With DFT-HSE06, we obtain for La2(CN2)3 (C2/m) a computed E_g^dir of 3.83 eV and a computed fundamental gap including spin–orbit effects of 3.80 eV.
With DFT-HSE06, we obtain for orthorhombic Al₈SiO₁₄ (Pmc2₁) a computed E_g^dir of 5.12 eV.
Calculations on orthorhombic yttrium iridium tungsten oxide (YIrWO₆) (Pna2₁) with DFT-r2SCAN yield a computed E_g^dir of 1.17 eV.
With DFT-HSE06, we obtain for rhombohedral rubidium hexafluoroiridate(V) (RbIrF₆) (R3̄m) a computed E_g^dir of 2.02 eV.
Calculations on PNO5 (Cc) with HSE06+D3 yield a computed E_g^dir of 6.44 eV and a ρ of 2.15 g/cm^3.
With DFT-HSE06, we obtain for scheelite-type NaNdMo₂O₈ (remark: 4f levels left out) a computed E_g^dir of 4.90 eV.
Calculations on monoclinic tantalum sulfide (Ta₂S₅) (C2/m) with DFT-HSE06 yield a computed E_g^dir of 1.38 eV and a computed fundamental gap including spin–orbit effects of 0.97 eV.
With DFT-HSE06, we obtain for tetragonal francium hafnium telluride (Fr₄HfTe₄) (I4̄2m) a computed E_g^dir of 3.02 eV, a computed fundamental gap including spin–orbit effects of 2.78 eV and a computed direct band gap with SOC of 2.78 eV.
With DFT-HSE06, we obtain for Na3BiNp2Se6 (C2/m) a computed E_g^dir of 2.48 eV.
Calculations on RbCuTiSe2S (Cmcm) with DFT-HSE06 yield a computed E_g^dir of 0.40 eV, a computed fundamental gap including spin–orbit effects of 0.38 eV and a computed direct band gap with SOC of 0.38 eV.
Calculations on rhombohedral calcium lead zirconium oxide (Ca₂PbZrO₆) (R3) with DFT-r2SCAN yield a computed E_g^dir of 3.12 eV and a computed fundamental gap including spin–orbit effects of 3.01 eV.
Calculations on rhombohedral potassium yttrium sulfide (KYS₂) (R3̄m) with DFT-HSE06 yield a computed E_g^dir of 4.06 eV and a computed fundamental gap including spin–orbit effects of 3.24 eV. In experiments on KYS2 (R-3m), the band gap is 4.01 eV (doped, band edge in photoluminescence excitation).
Calculations on orthorhombic intermetallic RuGa₂ (Fddd) with DFT-HSE06 yield a computed E_g^dir of 1.52 eV and a computed fundamental gap including spin–orbit effects of 0.59 eV. In experiments on it, the optical gap is 0.85 eV (298 K).
With HSE06+D3, we obtain for trigonal Cu₄Ge₂HI₄Br (P3m1) a computed E_g^dir of 1.01 eV, a computed fundamental gap including spin–orbit effects of 0.70 eV, a ρ of 5.59 g/cm^3 and a decomposition energy ΔE_d (compound minus competing phases) of 48 meV per atom.
With DFT-HSE06, we obtain for monoclinic strontium calcium phosphide (SrCa₄P₈) (C2/m) a computed E_g^dir of 1.87 eV and a computed fundamental gap including spin–orbit effects of 1.86 eV.
Calculations on C8H10Cu2I3NO2 (P-1) with DFT-HSE06 yield a computed E_g^dir of 1.31 eV, a computed fundamental gap including spin–orbit effects of 1.17 eV and a computed direct band gap with SOC of 1.24 eV.